Calculated properties

1. IrCuAl3 [P3m1]: PBEsol phonon-limited in-plane resistivity ρab at 300 K 6.593 micro-ohm cm, phonon-limited electrical resistivity ρc at 300 K 11.11 micro-ohm cm, EPC constant λ 0.182, electron mean free path at 300 K 23.57 nm
2. hexagonal ReB2: r2SCAN phonon-limited in-plane resistivity ρab at 300 K 12.68 micro-ohm cm, phonon-limited electrical resistivity ρc at 300 K 2.980 micro-ohm cm, EPC constant λ 0.230, electron mean free path at 300 K 17.68 nm
3. hcp Y [P63/mmc]: PBEsol (remark: doubtful) phonon-limited in-plane resistivity ρab at 300 K 69.80 micro-ohm cm, phonon-limited electrical resistivity ρc at 300 K 31.57 micro-ohm cm; vs experimental value: resistivity 72 μΩ cm (α, hcp, in the basal plane, 298 K), resistivity 35.5 μΩ cm (α, single crystal, along c, 298 K)
4. hcp Zn [P63/mmc]: r2SCAN phonon-limited in-plane resistivity ρab at 300 K 5.603 micro-ohm cm, phonon-limited electrical resistivity ρc at 300 K 6.503 micro-ohm cm, EPC constant λ 0.434, electron mean free path at 300 K 16.99 nm; vs experimental value: resistivity 5.9 μΩ cm (hexagonal, single crystal, in the basal plane, 298 K), resistivity 6.1 μΩ cm (single crystal, along c), electron–phonon coupling constant 0.38 (hcp)
5. TiAg [P-3m1]: PBEsol phonon-limited in-plane resistivity ρab at 300 K 81.87 micro-ohm cm, phonon-limited electrical resistivity ρc at 300 K 83.34 micro-ohm cm, EPC constant λ 0.777, electron mean free path at 300 K 2.241 nm
6. fluorite-type CoSi2 [Fm-3m], -3% strain along [001], no Poisson relaxation: r2SCAN phonon-limited in-plane resistivity ρab at 300 K 8.027 micro-ohm cm, phonon-limited electrical resistivity ρc at 300 K 8.569 micro-ohm cm, EPC constant λ 0.371, electron mean free path at 300 K 11.89 nm; vs experimental value: unstrained CoSi2 (fluorite, Fm-3m): resistivity 15 μΩ cm (298 K, approximate)
7. AlB2-type MgB2 [P6/mmm]: PBEsol (remark: doubtful) phonon-limited in-plane resistivity ρab at 300 K 5.979 micro-ohm cm, phonon-limited electrical resistivity ρc at 300 K 5.449 micro-ohm cm, EPC constant λ 0.599; vs experimental value: resistivity 9.6 μΩ cm (polycrystal, 300 K), resistivity 16 μΩ cm (single crystal, 270 K, approximate), electron–phonon coupling constant 0.9 (by McMillan's formula, from measured Tc and average phonon energy, mu* = 0.1 assumed)
8. Ta2Nb3 [R-3m], on the lattice of Ta2Mo3: PBEsol phonon-limited in-plane resistivity ρab at 300 K 14.19 micro-ohm cm, phonon-limited electrical resistivity ρc at 300 K 14.69 micro-ohm cm, EPC constant λ 0.857, electron mean free path at 300 K 3.961 nm
9. SnSb [I4mm]: r2SCAN phonon-limited in-plane resistivity ρab at 300 K 7.779 micro-ohm cm, phonon-limited electrical resistivity ρc at 300 K 75.80 micro-ohm cm, EPC constant λ 0.417, electron mean free path at 300 K 13.42 nm; vs experimental value: SnSb (phase not stated): resistivity 28.4 μΩ cm (298 K); SnSb (alloy, R-3m): resistivity 28 μΩ cm (295 K, four-probe), electron–phonon coupling constant 0.52 (by McMillan's formula, inverted McMillan formula)
10. InCu2Sn [P-6m2], lattice fixed to that of AgCu2Sn: PBEsol phonon-limited in-plane resistivity ρab at 300 K 4.908 micro-ohm cm, phonon-limited electrical resistivity ρc at 300 K 7.182 micro-ohm cm, EPC constant λ 0.346, electron mean free path at 300 K 16.39 nm
11. cubic ReO3, +2.4% biaxial (001) strain at constant perpendicular cell length: PBEsol (remark: doubtful) phonon-limited in-plane resistivity ρab at 300 K 7.032 micro-ohm cm, phonon-limited electrical resistivity ρc at 300 K 6.073 micro-ohm cm, EPC constant λ 0.220, electron mean free path at 300 K 21.25 nm; vs experimental value: unstrained ReO3 (Pm-3m): resistivity 9.2 μΩ cm (295 K)
12. TaN [P-62m], at 6 gigapascals: r2SCAN phonon-limited in-plane resistivity ρab at 300 K 10.47 micro-ohm cm, phonon-limited electrical resistivity ρc at 300 K 10.84 micro-ohm cm, EPC constant λ 0.112, electron mean free path at 300 K 35.85 nm; vs experimental value: TaN (ε, P-62m) at ambient pressure: resistivity 128 μΩ cm
13. CaIn2 [P63/mmc]: PBEsol phonon-limited in-plane resistivity ρab at 300 K 21.21 micro-ohm cm, phonon-limited electrical resistivity ρc at 300 K 48.43 micro-ohm cm, EPC constant λ 0.143, electron mean free path at 300 K 22.61 nm
14. body-centered cubic Ba, under uniaxial strain of -1.2% in the [111] direction: PBEsol phonon-limited in-plane resistivity ρab at 300 K 30.15 micro-ohm cm, phonon-limited electrical resistivity ρc at 300 K 30.65 micro-ohm cm, EPC constant λ 0.278, electron mean free path at 300 K 9.182 nm; vs experimental value: unstrained Ba (Im-3m): resistivity 34 μΩ cm (298 K), resistivity 34.3 μΩ cm (300 K, 99.5% purity)
15. body-centered cubic W, (111) in-plane biaxial strain of +1%: PBEsol phonon-limited in-plane resistivity ρab at 300 K 5.507 micro-ohm cm, phonon-limited electrical resistivity ρc at 300 K 5.363 micro-ohm cm, EPC constant λ 0.304, electron mean free path at 300 K 16.59 nm; vs experimental value: unstrained W (Im-3m): resistivity 5.5 μΩ cm (bulk value), resistivity 5.51 μΩ cm (wire-table value), electron–phonon coupling constant 0.26 (femtosecond pump-probe reflectivity)
16. HfZrC2 [P4/nmm]: PBEsol phonon-limited in-plane resistivity ρab at 300 K 16.69 micro-ohm cm, phonon-limited electrical resistivity ρc at 300 K 15.68 micro-ohm cm, EPC constant λ 0.173, electron mean free path at 300 K 22.41 nm